Computed values

formula & symmetry & observed & functional & remark & result \\
\hline
Zr2As & P63/mmc & - & r2SCAN meta-GGA & - & density 7.36 g/cm³; cohesive energy 5.46 eV/atom; states at Fermi level 0.93 per eV per atom \\
BiCrCl₆ & P6₃ & - & r²SCAN+U+rVV10 & - & density 3.52 g/cm³; energy above competing phases 108 meV/atom \\
FeRhSb & F-43m & - & r2SCAN meta-GGA & - & largest atomic moment 3.43 μB; magnetisation 0.84 T; size of the spin polarisation at Fermi level 9 % \\
spinel Na₂MoO₄ & - & highest zone-centre phonon = 888 cm⁻¹ (cubic spinel, powder, 300 K, Raman spectroscopy) & DFT (PBEsol) & without LO-TO splitting & highest zone-center phonon frequency 891 cm-1 \\